We ran r2SCAN on CaO3 (Aea2) and found that its energy above hull (E_hull) is 89 meV atom⁻¹, its cohesive energy of the solid is 4.19 eV per atom and its crystal density is 3.03 g/cm^3.

We ran r2SCAN on Ba2Ag3InAl4 (P-4m2) and found that its per-atom electron population of the occupied In(5p) states is 2.5, its In 5p-band center vs. E_F (occupied states) is -2.83 eV, its per-atom electron population of the occupied Al(3p) states is 2.5 and its Al 3p-band center vs. E_F (occupied states) is -2.23 eV.

We ran r²SCAN+rVV10 on trigonal La2O3(0001) covered by cubic YRh2(111) and found that its shortest interatomic distance across the interface is 2.11 Å and its interface dipole is 0.786 eV.

When LiIrSn4 (I4/mcm) is calculated with HSE06+SOC, the 300 K intrinsic carrier concentration is 3.9e+20 cm^-3, the 600 K intrinsic carrier concentration is 4.7e+20 cm^-3 and the 900 K intrinsic carrier concentration is 5.8e+20 cm^-3.

We ran r2SCAN on Co3Ir (I4/mmm) and found that its absolute local spin moment on Co including SOC is 2.07 μB, its absolute local spin moment on Ir including SOC is 0.79 μB and its net spin moment μ_S from a spin-orbit calculation is 6.71 μB per formula unit.

When K2PdBi2 (Cmcm) is calculated with r²SCAN+rVV10, the EFG V_zz (Bi) is 55.9 ×10²¹ V/m², the quadrupole asymmetry parameter for bismuth is 0.06, the magnitude of the Bi quadrupole coupling constant is 570 MHz and the highest NQR transition frequency for Bi is 95.0 MHz.

When Ni3PdTe8 (C2/m) is calculated with r²SCAN+rVV10, the formation enthalpy is -0.23 eV per atom.

When Mg2Ir2Ge3 (C2/m) is calculated with r2SCAN, the D(E_F) with spin-orbit interaction is 0.26 per eV per atom.

When the (001) surface of CaMg7Ni2O10 (C2/m) (against: Si) is calculated with HSE06, as a correction to r²SCAN+U+rVV10, the surface ionization potential from the HSE06 hybrid functional is 5.02 eV and the surface HSE06 electron affinity is -0.04 eV.

We ran GW (G0W0 from HSE06) on Ba3SnO5 (P-43m) and found that its calculated minimum vertical band gap is 3.205 eV.

When Sr2CuO2Br2 (I4/mmm) (at 600 K) is calculated with r²SCAN+rVV10, the phononic part of the thermal conductivity is 2.0 W/mK, the lattice contribution to thermal conductivity in the isotopically pure limit is 2.0 W/mK, the lattice thermal conductivity at a grain size of 100 nm is 1.7 W/mK, the thermal diffusivity of the lattice is 0.94 mm²/s, the C_V per unit volume is 2.08 MJ/(m³ K) and the heat-capacity-weighted anharmonic phonon linewidth as a percentage of frequency is 5.9.

When Au8Zn2Ge (Cm) is calculated with r2SCAN, the mean Bader effective charge Q_B of Au is -0.23 e, the mean Bader effective charge Q_B of Zn is 0.67 e and the mean Bader effective charge Q_B of Ge is 0.49 e.

We ran HSE06 on silicon at an interstitial site in ZnInGaO4 (indium gallium zinc oxide) (R3m) (remark: further charges may be stable) and found that its transition level ε(2+/+) measured from the VBM is 2.92 eV, its transition level ε(2+/+) measured down from the CBM is 0.11 eV, its transition level ε(+/0) measured from the VBM is 3.00 eV and its donor ionization energy (+/0) is 0.03 eV.

When Ba3GdRe2O9 (P6_3/mmc) (at 300 K) is calculated with r2SCAN, the phononic part of the thermal conductivity is 1.5 W/mK, the lattice contribution to thermal conductivity in the isotopically pure limit is 1.5 W/mK, the lattice thermal conductivity at a grain size of 100 nm is 1.4 W/mK, the thermal diffusivity of the lattice is 0.65 mm²/s, the C_V per unit volume is 2.34 MJ/(m³ K) and the heat-capacity-weighted anharmonic phonon linewidth as a percentage of frequency is 4.8.

We ran r2SCAN on LBO (LiB3O5) (Pna21) (at 600 K) and found that its 50% quantile of the κ_L-weighted phonon frequency distribution for a 100 nm grain size is 94 cm⁻¹ and its 90% quantile of the κ_L-weighted phonon frequency distribution for a 100 nm grain size is 611 cm⁻¹.

We ran r2SCAN on Ca3Ga2Si3O12 garnet and found that its formation enthalpy is -3.00 eV per atom.

We ran r2SCAN on AuCrS4 (P2/m) and found that its net spin moment is 0.00 μ_B/atom.

When RbTcBr5 (C2/c) is calculated with r²SCAN+rVV10, the formation enthalpy is -0.92 eV per atom.

We ran r2SCAN on ScNb2Co9 (R-3m) and found that its average Bader volume of Sc is 10.6 Å³, its average Bader volume of Nb is 14.5 Å³ and its average Bader volume of Co is 12.8 Å³.

We ran r2SCAN on In4NPAs2 (P3m1) (at 4 GPa) and found that its lattice parameter a is 4.011 Å, its c lattice constant is 13.28 Å, its crystal density is 5.869 g/cm^3, its average nearest-neighbor distance is 2.402 Å, its shortest P nearest-neighbour distance is 2.484 Å and its longest P–neighbour distance in the first coordination sphere is 2.507 Å.

As measured, Ca2FeO3Cl (P4/nmm) has an ordered moment of 3.89 μB (for Fe, at 4 K, by neutron diffraction, on a powder). When Ca2FeO3Cl (P4/nmm) is calculated with rev-vdW-DF2, the density of states within about 0.4 eV of the Fermi energy is 0.413 states/eV per atom, the spin polarization around the Fermi energy is -69.25 % and the largest local spin magnetic moment μ_spin is 3.377 μB.

When NbNi6Cu5 (P2/m) is calculated with r2SCAN, the per-atom electron population of the occupied Nb(4d) states is 4.5, the Nb 4d-band center vs. E_F (occupied states) is -3.42 eV, the per-atom electron population of the occupied Ni(3d) states is 8.9, the Ni 3d-band center vs. E_F (occupied states) is -1.78 eV, the per-atom electron population of the occupied Cu(3d) states is 9.7 and the Cu 3d-band center vs. E_F (occupied states) is -3.03 eV.

We ran r2SCAN on Mg8Pt2Zn (Immm) and found that its electronic DOS at the Fermi energy is 0.34 per eV per atom.

We ran WC on a free-standing 2D crystal of ZnI2 (zinc iodide) and found that its hole eff. mass (directional harmonic avg.) is 0.455 mₑ.

We ran r²SCAN+rVV10 on BaSrBi (F-43m) and found that its V/N is 44.9 Å³ per atom.

We ran r²SCAN+rVV10 on BaPdSnSb (Cmcm) (remark: metallic, and in good metals electrons carry most of the heat) and found that its bulk-to-shear modulus ratio is 2.34, its longitudinal wave velocity is 3.64 km s⁻¹, its v_t is 1.90 km s⁻¹, its mean acoustic wave velocity is 2.13 km s⁻¹, its Debye temperature is 209 K and its κ_min is 0.45 W/mK.

When DyLi2Pb (Fm-3m) is calculated with MACE-MPA-0 (machine-learned potential), the bulk modulus is 26 GPa.

We ran SevenNet-l3i5 (machine-learned potential) on the (10-10) face of Cs2PbCl6 (cesium hexachloroplumbate(IV)) (P-3m1) (12.6 Å film) and found that its surface energy is 0.06 J m⁻².

We ran r²SCAN+rVV10 on orthorhombic LaYO3(100) covered by hexagonal NbGe2(10-10) (remark: this method failed a lab check: work of separation) and found that its work of separation is 1.64 J m⁻².

We ran r2SCAN on LuGaO3 (P63cm) and found that its formation enthalpy is -2.99 eV per atom.

When Al16Si2B6O37 (C2/m) is calculated with r²SCAN shifted to the HSE06 gap, the refractive index n (λ → ∞) is 1.60, the clamped-ion dielectric permittivity ε(∞) is 2.55, the 589 nm refractive index is 1.61, the birefringence in the long-wavelength limit is 0.018, the birefringence at 589 nm is 0.019 and the Abbe number is 89.

When ordered In0.875Ga0.125As (F-43m) is calculated with HSE06, the calculated band gap is 0.43 eV.